Computed values

* rock-salt yttrium mononitride (YN): DFT-r2SCAN average atomic volume at 300 K 14.82 Å3/atom, theoretical density at a temperature of 300 K 5.77 g/cm³, bulk modulus K0 in the static approximation 170 GPa, K(T = 0 K) 166 GPa, K(T = 300 K) 164 GPa, Cp(300 K) 42.2 J/(mol K) [observed: volume 14.50 Å³/atom (diffraction), density 5.89 g/cm³ (X-ray density), heat capacity 39.3 J/(mol K) (298 K)]
* TiV2CN2 (Cm): PBEsol+DMFT electronic specific-heat coefficient γ 11.892 mJ/(mol K²)
* As40Te34Se26 glass: r²SCAN+rVV10 (remark: a learned potential made the glass) phonon entropy Sph (T = 300 K) 5.40 k_B per atom, phonon zero-point energy 22.9 meV/atom
* Y4BiPSe2 (P2/m): r²SCAN+rVV10 energy above the convex hull 63 meV/atom, cohesive energy of the solid 5.39 eV/atom, N(EF) 0.38 per eV per atom, bare linear specific-heat coefficient γb 7.20 mJ/(mol K²), calculated density 6.18 g/cm³, formation energy with SOC -1.772 eV/atom
* Ni5Sb (Cmmm, no. 65): PBEsol+DMFT electronic specific-heat coefficient γ 24.426 mJ/(mol K²)
* Ca2Zn3In (Fmmm): DFT-r2SCAN energy above the convex hull 34 meV/atom, cohesive energy of the solid 2.19 eV/atom, N(EF) 0.51 per eV per atom, bare linear specific-heat coefficient γb 7.26 mJ/(mol K²), calculated density 4.77 g/cm³
* Cu2In2Te3S (C2, no. 5): DFT-PBEsol linear CTE α_avg (300 K) 7.080 ppm/K, Grüneisen γ(300 K) 0.811, Cp at 300 K 192.00 J/(mol K), absolute entropy at 298.15 K 328.80 J/(mol K)
* ZrTiFe2 (P4/mmm): DFT-r2SCAN energy above the convex hull 106 meV/atom, cohesive energy of the solid 5.01 eV/atom, N(EF) 0.81 per eV per atom, bare linear specific-heat coefficient γb 7.64 mJ/(mol K²), calculated density 6.86 g/cm³